First-principles data

β-BaZn2As2 (space group I4/mmm) by DFT (PBE) -> formation energy -0.7 eV/atom
potassium tin arsenide (KSn2As2) (space group P6_3/mmc) by r2SCAN+rVV10 -> formation energy -0.4 eV/atom
Sr3MoON3F (space group R3m) by r2SCAN meta-GGA -> formation energy -1.9 eV/atom
CdTe (space group P-3m1) by r2SCAN+rVV10 -> formation energy -0.4 eV/atom [observed: CdTe (zincblende, F-43m): formation enthalpy -22.1 kcal/mol]
iridium cadmium boride (Ir3CdB4) (space group P6_3/m) by DFT (PBEsol) -> formation energy 0.0 eV/atom
lithium nitride (Li3N) (space group P-3c1) by r2SCAN meta-GGA -> formation energy -0.4 eV/atom [observed: Li3N (P6/mmm): formation enthalpy -165 kJ/mol (298 K, Kubaschewski thermochemical tables)]
mercury cadmium sulfide (HgCdS2) (space group R3m) by DFT (PBEsol) -> formation energy -0.4 eV/atom
potassium osmium oxide (KOs2O6) (space group P4/mmm) by DFT (PBE) -> formation energy -1.1 eV/atom
HoAu (space group Pm-3m) by DFT (PBE) -> formation energy -0.9 eV/atom
cesium silver chloride (CsAgCl2) (space group P4/nmm) by r2SCAN meta-GGA -> formation energy -1.5 eV/atom
vanadium niobium nitride (VNb3N4) (space group P-6m2) by PET-OMAD-S (machine-learned potential) -> formation energy -1.3 eV/atom
sodium silver tantalum sulfide (Na2AgTaS4) (space group I-4) by r2SCAN+rVV10 -> formation energy -1.0 eV/atom
NbWSi4 (space group Cmmm) by r2SCAN meta-GGA -> formation energy -0.4 eV/atom
MgCuAl (space group F-43m) by DFT (PBEsol) -> formation energy 0.0 eV/atom
Fe3Mn3GeP2 (space group P-62m) by DFT (PBE) -> formation energy -0.4 eV/atom
Lu-Rh-Pb compound LuRhPb (space group P-62m) by r2SCAN meta-GGA -> formation energy -0.7 eV/atom
Ni-Cu-Al compound NiCuAl2 (space group P-6m2) by DFT (PBEsol) -> formation energy -0.3 eV/atom
yttrium magnesium gallium silicide (Y3Mg3Ga2Si) (space group P-62m) by r2SCAN meta-GGA -> formation energy -0.5 eV/atom
TaVC (space group P3m1) by AM05+SOC (remark: doubtful: it includes the strain energy of another functional's geometry) -> formation energy -0.5 eV/atom
cesium copper hafnium telluride (Cs2Cu2HfTe4) (space group C222) by r2SCAN+rVV10 -> formation energy -0.9 eV/atom
sodium tantalum sulfide (Na3TaS4) (space group R3c) by DFT (PBE) -> formation energy -1.1 eV/atom
sodium cadmium fluoride (NaCdF3) (space group Pna2_1) by r2SCAN meta-GGA -> formation energy -2.7 eV/atom
TcCrFeMnO6 (space group R3) by r2SCAN+U -> formation energy -1.9 eV/atom
manganese iron oxide (MnFeO2) (space group I4_1/a) by r2SCAN+U -> formation energy -1.7 eV/atom